Calculated properties

Within MACE-MPA-0 (machine-learned potential), IrIn2 (C2/m) (+3% biaxial strain in the (001) plane) (remark: without LO-TO splitting) is found to have an ω_max(Γ) of 154 cm-1.
Within DFT (r2SCAN), chalcopyrite zinc silicon diphosphide (remark: without LO-TO splitting) is found to have an ω_max(Γ) of 487 cm-1. In the lab, it shows a highest zone-centre phonon of 494 cm⁻¹ (optical phonon spectroscopy).